Computed values

We ran DFT (r2SCAN) on glassy (In2O3)0.449(ZnO)0.29(SnO2)0.261 (remark: a learned potential made the glass) and found that its static relative permittivity is 15.726. When ZnRh4Hf2Sc (space group R-3m, #166) is calculated with DFT (r2SCAN), the color coordinate L* is 69, the redness (a*) is 2, the colour coordinate b* is 2 and the chroma C* is 3. We ran r²SCAN+SOC on Ti2MnTe6 (space group P-3m1, #164) and found that its magnetic anisotropy constant K is 1.51 MJ/m³, its magnetic anisotropy ΔE is 2.3 meV per magnetic atom and its spin magnetization is 0.15 T. When CaAt2 (space group P-3m1) is calculated with hybrid DFT (HSE06), the calculated single-layer band gap is 4.42 eV. When a (001) slab of Sc2Te (space group Pnma, #62) is calculated with r²SCAN+rVV10, the γ_surf is 1.15 J m⁻². When 4H-GaSe (+1.5% shear strain between [1-100] and [11-20]) is calculated with PBEsol+D3, the calculated band gap Eg is 0.87 eV. Experiment gives GaSe (P63mc) a band gap of 2.3 eV (film, 3 layers, 77 K, scanning tunnelling spectroscopy). When Rb3AcAs2O8 (space group P-3m1, #164) is calculated with DFT (r2SCAN), the cell volume per atom is 19.0 Å3/atom. We ran vdW-DF2 on double perovskite NbFeSr2O6 (space group I4/m, #87) (remark: not the ground state; doubtful) and found that its hole effective mass (harmonic mean over directions) is 0.794 m0.